Calculated properties

crystal  symmetry  system  functional  remark  result  measured
Ge2 Si3 Sn1  No. 8  -  SCAN+rVV10  -  computed maximum bandgap in the neighbourhood of the Fermi energy 0.355 eV; computed electronic gap between occupied and empty levels 0.355 eV  -
Cd2Hg3Se2Te3  Cm  neutral Te vacancy (next to 4 Cd), 30-atom cell  CAM-B3LYP  -  computed maximum bandgap in the neighbourhood of the Fermi energy 2.538 eV; computed electronic gap between occupied and empty levels 2.538 eV  -
Al1 H6 Li1 Rb2  No. 164  -  HSE06  -  computed maximum bandgap in the neighbourhood of the Fermi energy 3.515 eV; computed electronic gap between occupied and empty levels 3.515 eV  -
Cd2 Mg1 S3  No. 8  V_S× defect (site 2 of 6), calculated in a cell of 36 atoms  HSE06  -  computed maximum bandgap in the neighbourhood of the Fermi energy 2.663 eV; computed electronic gap between occupied and empty levels 2.663 eV  -
CdSe (cadmium selenide)  No. 225  Hf_Cd defect, with 12.5% hafnium  HSE06  -  computed maximum bandgap in the neighbourhood of the Fermi energy 0.444 eV; computed electronic gap between occupied and empty levels 0.000 eV  undoped CdSe (phase not stated): band gap 1.67 eV (300 K, direct; zincblende and wurtzite not distinguished)
AgBC4N4  P-43m  -  DD-RSH-CAM  -  computed maximum bandgap in the neighbourhood of the Fermi energy 9.163 eV; computed electronic gap between occupied and empty levels 9.163 eV  -
MgSeO4 (magnesium selenate)  No. 82  vanadium at the selenium position, 1 out of 8  TASK  -  computed maximum bandgap in the neighbourhood of the Fermi energy 4.645 eV; computed electronic gap between occupied and empty levels 0.000 eV  -
As2 Bi1 S4  No. 1  Ge_As defect (site 4 of 4), 1 out of 8  r2SCAN  -  computed maximum bandgap in the neighbourhood of the Fermi energy 0.807 eV; computed electronic gap between occupied and empty levels 0.000 eV  -
wurtzite-derived zinc silicon nitride  -  Rh_Zn defect, 1 out of 8  SCAN+rVV10  -  computed maximum bandgap in the neighbourhood of the Fermi energy 1.103 eV; computed electronic gap between occupied and empty levels 1.103 eV  -
Na1 O8 Rb3 W2  No. 164  S_O defect (2-fold site), 1 out of 24  HSE12  -  computed maximum bandgap in the neighbourhood of the Fermi energy 5.736 eV; computed electronic gap between occupied and empty levels 5.736 eV  -
K2 Pd1 S2  No. 71  Ga_Pd defect, 1 out of 7  HSE06  -  computed maximum bandgap in the neighbourhood of the Fermi energy 2.118 eV; computed electronic gap between occupied and empty levels 0.000 eV  -
I6 K1 Mn1 Sb1  No. 149  -  PBEsol  -  computed maximum bandgap in the neighbourhood of the Fermi energy 1.687 eV; computed electronic gap between occupied and empty levels 1.687 eV  -
Al1 Ga1 In1 N3  No. 9  -  CAM-B3LYP  -  computed maximum bandgap in the neighbourhood of the Fermi energy 5.921 eV; computed electronic gap between occupied and empty levels 5.921 eV  -
Ca2MnO4 (dicalcium manganate)  No. 64  -  DD-r²SCANH  not the ground state  computed maximum bandgap in the neighbourhood of the Fermi energy 1.990 eV; computed electronic gap between occupied and empty levels 1.990 eV; largest local magnetic moment (spin contribution) 2.830 Bohr magnetons  Ca2MnO4 (I41/acd): ordered moment 2.6 μB (for Mn, 1.5 K, neutron powder diffraction)
In2CrMnO6  P1  neutral O vacancy (site 2 of 6), 30-atom cell  GW (G0W0 from r²SCAN)  -  computed maximum bandgap in the neighbourhood of the Fermi energy 0.927 eV; computed electronic gap between occupied and empty levels 0.927 eV  -
Ga7AsSb6  Imm2  Te substituting for Sb (site 3 of 3), 1 in 12  HSE06  -  computed maximum bandgap in the neighbourhood of the Fermi energy 0.478 eV; computed electronic gap between occupied and empty levels 0.000 eV  -
Na2CaP2O7 (sodium calcium pyrophosphate)  No. 2  -  HSE06  -  computed maximum bandgap in the neighbourhood of the Fermi energy 6.874 eV; computed electronic gap between occupied and empty levels 6.874 eV  -
Cd1 Pb2 Se1 Te2  No. 156  Sb_Te defect (next to 6 Pb), 1 out of 8  HSE06  -  computed maximum bandgap in the neighbourhood of the Fermi energy 0.506 eV; computed electronic gap between occupied and empty levels 0.000 eV  -
Zr2TiGeO8  C222  -  r2SCAN  -  computed maximum bandgap in the neighbourhood of the Fermi energy 3.242 eV; computed electronic gap between occupied and empty levels 3.242 eV  -
Hg2 Mg3 Te6 Zn1  No. 156  Ca_Mg defect (site 3 of 3), 1 out of 9  HSE06  -  computed maximum bandgap in the neighbourhood of the Fermi energy 0.985 eV; computed electronic gap between occupied and empty levels 0.985 eV  -
Mn1 S4 Y2  No. 36  O_S defect (site 4 of 4), 1 out of 16  HISS  not the ground state  computed maximum bandgap in the neighbourhood of the Fermi energy 2.156 eV; computed electronic gap between occupied and empty levels 2.156 eV; total spin moment per cell 20 Bohr magnetons; largest local magnetic moment (spin contribution) 4.591 Bohr magnetons  -
Na3MoCl6 (sodium hexachloromolybdate(III))  No. 163  vanadium at the molybdenum position, 1 out of 4  PBEsol  -  computed maximum bandgap in the neighbourhood of the Fermi energy 1.384 eV; computed electronic gap between occupied and empty levels 0.000 eV  -
K1 Mg2 Na1 P2  No. 99  V_P× defect (site 2 of 2), calculated in a cell of 24 atoms  HSE06  doubtful: a hybrid seldom loses a moment, so this one has probably kept a false state from its start  computed maximum bandgap in the neighbourhood of the Fermi energy 1.052 eV; computed electronic gap between occupied and empty levels 0.000 eV; total spin moment per cell 0.000 Bohr magnetons; largest local magnetic moment (spin contribution) 0.000 Bohr magnetons  -
CoPO4  Pnma  Ni substituting for Co, 25% Ni  HSE06  not the ground state  computed maximum bandgap in the neighbourhood of the Fermi energy 1.776 eV; computed electronic gap between occupied and empty levels 1.776 eV  -